First-principles data

Crystal  Symmetry  System  Method  Remark  Result  experiment
monoclinic ZrFe₅Ga₇  C2, No. 5  neutral Ga-site vacancy (next to 4 Fe and 6 Ga), 26-atom cell  DFT (PBEsol)  doubtful: it relaxed to a cell whose proportions differ from the given one's by over 8%  electronic DOS in a window of about ±0.4 eV centered on the Fermi energy 0.679 states/eV per atom; electron spin polarization in an energy window around E_F -16.73 %; total spin magnetic moment of the cell 16.71 μ_B; largest on-site spin moment 2.106 μ_B  -
Sn6Ge9Si  Cm  -  DFT (PBEsol)  doubtful: it relaxed to a cell whose proportions differ from the given one's by over 8%  electronic DOS in a window of about ±0.4 eV centered on the Fermi energy 0.144 states/eV per atom  -
hexagonal CaLaPt₂Ni₆B₂  P6/mmm, No. 191  -2% biaxial strain in the (0001) plane  r2SCAN meta-GGA  -  electronic DOS in a window of about ±0.4 eV centered on the Fermi energy 0.396 states/eV per atom; total energy per atom referenced to zero strain 11.26 meV atom⁻¹; mean in-plane stress (negative in compression) -6.880 GPa  -
monoclinic Sc₃Hf₂N₄  C2/m, No. 12  As substituting for N (next to 3 Hf and 3 Sc), 1 in 12  r2SCAN meta-GGA  -  electronic DOS in a window of about ±0.4 eV centered on the Fermi energy 0.328 states/eV per atom  -
tetragonal ordered TiPtCuIn₀.₅Al₀.₅  P-4m2, No. 115  Nb substituting for Ti (14-fold site), 1 in 8  HISS  -  electronic DOS in a window of about ±0.4 eV centered on the Fermi energy 0.178 states/eV per atom  -
tetragonal YRhAl₅  P4/mmm, No. 123  neutral Y on the Al site (11-fold site), 56-atom cell  HSE06 hybrid DFT  doubtful  electronic DOS in a window of about ±0.4 eV centered on the Fermi energy 0.220 states/eV per atom  -
orthorhombic Pd₅CuIn₂  Pbam, No. 55  neutral interstitial N, 32-atom cell  optB88-vdW  -  electronic DOS in a window of about ±0.4 eV centered on the Fermi energy 0.340 states/eV per atom  -
rhombohedral Ca₄Zr₃TaN₈  R-3m, No. 166  As substituting for N (next to 3 Ca and 3 Zr), 1 in 16  r2SCAN+D3(BJ)  -  electronic DOS in a window of about ±0.4 eV centered on the Fermi energy 0.139 states/eV per atom  -
orthorhombic Sc₃Mn₂IrSn₃  Amm2, No. 38  -  BLYP  -  electronic DOS in a window of about ±0.4 eV centered on the Fermi energy 0.791 states/eV per atom; electron spin polarization in an energy window around E_F -29.17 %; largest on-site spin moment 3.269 μ_B  -
cubic ScCu₂Zn  Fm-3m, No. 225  -  AM05  -  electronic DOS in a window of about ±0.4 eV centered on the Fermi energy 0.547 states/eV per atom  -
monoclinic WNi₂Pd₂  Cm, No. 8  -  rVV10  -  electronic DOS in a window of about ±0.4 eV centered on the Fermi energy 0.885 states/eV per atom  -
tetragonal Hf₄NbN₅  I4/m, No. 87  neutral Hf-site vacancy, 30-atom cell  MN15-L  -  electronic DOS in a window of about ±0.4 eV centered on the Fermi energy 0.253 states/eV per atom  -
tetragonal Y₄BiTe₃  I4/mmm, No. 139  neutral Bi on the Te site (site 1 of 2), 40-atom cell  DFT (PBEsol)  doubtful: the average over energy may be far from the value at the Fermi level itself, and can even change the other way  electronic DOS in a window of about ±0.4 eV centered on the Fermi energy 0.490 states/eV per atom  -
trigonal ScCuIn  P31m, No. 157  neutral Cu-site vacancy (next to 6 In and 3 Sc), 27-atom cell  DFT (PBEsol)  -  electronic DOS in a window of about ±0.4 eV centered on the Fermi energy 0.549 states/eV per atom  -
tetragonal AgCu₅Zn₄  P4/mmm, No. 123  Au substituting for Ag, 1 in 4  HSE06 hybrid DFT  doubtful  electronic DOS in a window of about ±0.4 eV centered on the Fermi energy 0.197 states/eV per atom  -
monoclinic VPdAu  C2/c, No. 15  -  DFT (PBEsol)  -  electronic DOS in a window of about ±0.4 eV centered on the Fermi energy 0.796 states/eV per atom  -
monoclinic Y₃GaSe₂  C2/m, No. 12  -  DFT (PBEsol)  doubtful: it relaxed to a cell whose proportions differ from the given one's by over 8%  electronic DOS in a window of about ±0.4 eV centered on the Fermi energy 0.408 states/eV per atom; energy relative to the ordered Immm structure 29.00 meV atom⁻¹  -
tetragonal Ti₄CoNi₃Ge₄  I-42m, No. 121  on the lattice of Zr4CoNi3Ge4  r2SCAN meta-GGA  -  electronic DOS in a window of about ±0.4 eV centered on the Fermi energy 0.741 states/eV per atom  -
cubic Co₃Ge  Pm-3m, No. 221  -  DFT (PBEsol)  -  electronic DOS in a window of about ±0.4 eV centered on the Fermi energy 1.575 states/eV per atom; electron spin polarization in an energy window around E_F -52.28 %; largest on-site spin moment 0.898 μ_B  -
CoPd  P4/mmm  -  DFT (PBEsol)  not the ground state  electronic DOS in a window of about ±0.4 eV centered on the Fermi energy 1.962 states/eV per atom; highest Γ-point phonon frequency of the simulation cell 236.9 cm-1; largest on-site spin moment 1.745 μ_B  Co0.5Pd0.5 (alloy, Fm-3m): ordered moment = 1.97 μB (for Co, magnetic diffuse neutron scattering)
tetragonal Pd₂AuTl  P4/mmm, No. 123  -  DFT (PBEsol)  -  electronic DOS in a window of about ±0.4 eV centered on the Fermi energy 0.361 states/eV per atom  -
tetragonal IrGa₄Al  I4/mcm, No. 140  Li substituting for Ga, 1 in 16  HSE06 hybrid DFT  -  electronic DOS in a window of about ±0.4 eV centered on the Fermi energy 0.271 states/eV per atom  -
trigonal Nb₂MoReSe₈  P3m1, No. 156  -3% biaxial strain in the (0001) plane  SCAN+rVV10  -  electronic DOS in a window of about ±0.4 eV centered on the Fermi energy 0.544 states/eV per atom; total energy per atom referenced to zero strain 26.77 meV atom⁻¹; mean in-plane stress (negative in compression) -6.249 GPa  -
cubic Cu₃SbSe₄  P-43m, No. 215  neutral Sb on the Se site, 32-atom cell  r2SCAN+rVV10  -  electronic DOS in a window of about ±0.4 eV centered on the Fermi energy 0.397 states/eV per atom  -
cubic CrCu₇  Fm-3m, No. 225  neutral Cu on the Cr site, 32-atom cell  r2SCAN+rVV10  -  electronic DOS in a window of about ±0.4 eV centered on the Fermi energy 0.323 states/eV per atom; electron spin polarization in an energy window around E_F -7.43 %; total spin magnetic moment of the cell 12.6 μ_B; largest on-site spin moment 3.526 μ_B  -
hexagonal YNi₄B  P6/mmm, No. 191  +1% biaxial strain in the (0001) plane, other dimensions held  DFT-LDA  -  electronic DOS in a window of about ±0.4 eV centered on the Fermi energy 0.611 states/eV per atom  -
orthorhombic Zr₄CuC₂  Cmcm, No. 63  neutral Cu on the Zr site (next to 3 C), 28-atom cell  DFT (PBEsol)  -  electronic DOS in a window of about ±0.4 eV centered on the Fermi energy 0.650 states/eV per atom  -
tetragonal ordered Fe₂CuAl₀.₅Ga₂.₅  I4/mmm, No. 139  -  DFT (PBEsol)  -  electronic DOS in a window of about ±0.4 eV centered on the Fermi energy 0.847 states/eV per atom; electron spin polarization in an energy window around E_F -33.95 %; largest on-site spin moment 0.446 μ_B; Fe₂CuAl₃–Fe₂CuGa₃ mixing energy (P4/mmm endmembers as reference) -1.105 meV atom⁻¹  -
hexagonal ordered Zr₀.₅Ti₀.₅B₂  P6/mmm, No. 191  1 + 1 superlattice  HSE06 hybrid DFT  -  electronic DOS in a window of about ±0.4 eV centered on the Fermi energy 0.103 states/eV per atom  -
orthorhombic ordered TiTa₀.₅Nb₀.₅O₄  Immm, No. 71  -  DFT (PBEsol)  -  electronic DOS in a window of about ±0.4 eV centered on the Fermi energy 0.527 states/eV per atom; electron spin polarization in an energy window around E_F 19.27 %; largest on-site spin moment 0.220 μ_B  -
hcp Co  -  spins up-down-up-down  SOGGA  -  electronic DOS in a window of about ±0.4 eV centered on the Fermi energy 2.583 states/eV per atom; largest on-site spin moment 0.000 μ_B; energy relative to the state initialized with parallel spins 191.6 meV per Co atom  Co (P63/mmc): ordered moment = 1.71 μB (powder, for Co)
rock-salt TaO  -  -  TPSS  -  electronic DOS in a window of about ±0.4 eV centered on the Fermi energy 0.645 states/eV per atom  -